First-principles data

1. CsCl-type caesium bromide in Pm-3m: PBEsol volume 38.0 Å³/atom
2. NbTiB4 in Immm: r2SCAN volume 8.9 Å³/atom
3. CoTcCl6 in R3: r2SCAN+U+rVV10 volume 23.1 Å³/atom
4. CuY2KS4 in Cmcm: HSE06 volume 22.9 Å³/atom; vs observed: volume 22.50 Å³/atom (diffraction)